DFT results

GaGeSb (P-3m1); r2SCAN+rVV10; states at the Fermi level per eV per atom of its element (Ga 4s) 0.002; states at the Fermi level per eV per atom of its element (Ga 4p) 0.027; states at the Fermi level per eV per atom of its element (Ge 4s) 0.017; states at the Fermi level per eV per atom of its element (Ge 4p) 0.048; states at the Fermi level per eV per atom of its element (Sb 5s) 0.003; states at the Fermi level per eV per atom of its element (Sb 5p) 0.064
Fe2PtAlC (No. 123); DFT (LDA) (remark: doubtful; without LO-TO splitting); highest zone-center phonon 647 cm⁻¹
α-SnSe; r2SCAN+rVV10; shear modulus 19.5 GPa; Young's modulus 48.4 GPa; Poisson ratio 0.24; density 6.04 g/cm³; hydrostatic bulk modulus 29.1 GPa; universal anisotropy index 1.7; vs measured: shear modulus = 9.7 GPa (ultrasonic pulse echo), Young's modulus = 26.4 GPa (ultrasonic pulse echo), Poisson's ratio = 0.22 (α), density = 6.179 g/cm³ (orthorhombic, 300 K), bulk modulus = 31.1 GPa (alpha-SnSe, GeS type, orthorhombic Pnma, synchrotron powder XRD in DAC)
HfNb2C3 (P-3m1); DFT (r2SCAN); density 9.52 g/cm³; energy above competing phases -4 meV/atom; cohesive energy 7.82 eV/atom; states at Fermi level 0.25 per eV per atom
Pb4(CO3)Cl6·H2O (No. 11), one chlorine and one oxygen atom with their lattice sites swapped, charge: 0; r2SCAN+rVV10; energy to exchange two nearby atoms 2.29 eV
BaCaAg2As2 (No. 164); r2SCAN+rVV10; energy above hull 18 meV/atom; cohesive energy 3.73 eV/atom; density 6.16 g/cm³
LaPd3 (111) (Pm-3m)/CaO2H2 (0001) (P-3m1) interface; r2SCAN+rVV10; shortest distance across 2.13 Å; interface dipole 2.25 eV
PbZrO4 (P21); DFT (r2SCAN); shear modulus 63 GPa; Young's modulus 165 GPa
La2Bi4O9 (C2); DFT (r2SCAN); electron effective mass 1.40 electron masses
YFe2BSi (No. 107); hybrid DFT (HSE06); density of states within about 0.2 eV of the Fermi level 0.410 states/eV per atom; spin polarisation near the Fermi level -20.43 %; largest spin moment on one atom 3.002 μB
ZnGa4Al (C2/c); DFT (r2SCAN); nearest neighbours (Ga–Al) 2.68 Å; nearest neighbours (Ga–Ga) 2.68 Å; nearest neighbours (Zn–Ga) 2.68 Å
Mn6O5F7 (No. 1); r2SCAN+U; energy above hull 55 meV/atom; density 4.42 g/cm³
Cu2BeGeS4 (I-4), (110) surface; DFT (r2SCAN); surface energy 0.98 J/m²
glassy Zn0.75In0.16Al0.09O1.125; r2SCAN with HSE06's shift (remark: a learned potential made the glass); refractive index at 633 nm 2.042
MoSe2 (0001) (P63/mmc)/Cu2HgSiTe4 (110) (I-42m) interface; r2SCAN+rVV10; work of separation 0.225 J/m²; shortest distance across 2.45 Å; interface dipole -0.449 eV
CrThN2 (No. 129); DFT (r2SCAN); largest atomic moment 2.47 μB; magnetisation 0.00 T; size of the spin polarisation at Fermi level 0.00 %; lead of parallel spins over the best other order -32 meV per magnetic atom